Simulation summary

We ran r2SCAN+rVV10 on BaGdCuTe3 (Cmcm) and found that its maximum integrated spin magnetization within an atomic sphere is 7.01 μB, its average spin splitting within 1 eV below the valence band maximum is 0.008 eV, its average spin splitting within 1 eV above the conduction band minimum is 0.003 eV and its energy of the lowest competing magnetic order relative to the lowest altermagnetic order is 0.1 meV per magnetic atom.

We ran r²SCAN on ZrMn4Si2 (P4_2/mnm) and found that its maximum integrated spin magnetization within an atomic sphere is 2.83 μB, its average spin splitting within 1 eV below the valence band maximum is 0.072 eV, its average spin splitting within 1 eV above the conduction band minimum is 0.064 eV, its largest transport spin polarization is 20 % and its energy of the lowest competing magnetic order relative to the lowest altermagnetic order is 13 meV per magnetic atom.

We ran r²SCAN on VFeCoZn (F-43m) and found that its maximum integrated spin magnetization within an atomic sphere is 2.24 μB.

When CaFeO2I (C2/m) is calculated with r2SCAN+U, the maximum integrated spin magnetization within an atomic sphere is 3.81 μB.

When Mo2Fe3Ni (P6_3/mmc) is calculated with r²SCAN, the maximum integrated spin magnetization within an atomic sphere is 2.47 μB and the energy of the lowest competing magnetic order relative to the lowest altermagnetic order is -188 meV per magnetic atom.

We ran r²SCAN on Cr2NiIr (Pmm2) and found that its maximum integrated spin magnetization within an atomic sphere is 2.68 μB.

We ran r²SCAN on CrNiRu (P2_1/m) and found that its maximum integrated spin magnetization within an atomic sphere is 2.14 μB.

When CrTeSe4 (C2/m) is calculated with r2SCAN+rVV10, the maximum integrated spin magnetization within an atomic sphere is 2.74 μB.

We ran r²SCAN on NbCrP (P-62m) and found that its maximum integrated spin magnetization within an atomic sphere is 2.01 μB.

When Sr3MnTiO7 (I4mm) is calculated with r2SCAN+U, the maximum integrated spin magnetization within an atomic sphere is 2.57 μB.

When Mn6BP (C2) is calculated with r²SCAN, the maximum integrated spin magnetization within an atomic sphere is 3.28 μB and the energy of the lowest competing magnetic order relative to the lowest altermagnetic order is -60 meV per magnetic atom.

When Sr2MnMoO6 (C2/c) is calculated with r2SCAN+U, the maximum integrated spin magnetization within an atomic sphere is 4.15 μB and the energy of the lowest competing magnetic order relative to the lowest altermagnetic order is -6.8 meV per magnetic atom. Experiment gives Sr2MnMoO6 (P21/c) an ordered moment of 4.17 μB (for Mn, 1.8 K, neutron powder diffraction).